Calculated properties

Crystal	Space group	Functional	Result	experiment
trigonal Rb2U(PO4)2	P-3	r²SCAN+U	other spins edge below the valence band top 1.99 eV; other spins edge above the conduction band bottom 0.77 eV	-
MgSiO3	R3c	PET-OMat-S (machine-learned potential)	elastic constant C44 125.5 GPa; Poisson's ratio (Hill average) 0.239; longitudinal speed of sound in a polycrystal 10.11 km/s; transverse speed of sound in a polycrystal 5.924 km/s; elastic Debye temperature 953.1 K	MgSiO3 (Pbca): Poisson's ratio 0.215 (295 K, Voigt-Reuss-Hill average of measured elastic constants); MgSiO3 (enstatite, Pbca): Debye temperature 731 K (from elastic constants, from room-temperature mean sound velocity); MgSiO3 (perovskite, Pnma): longitudinal speed of sound 10.93 km/s (isotropic aggregate value), transverse speed of sound 6.53 km/s (298 K)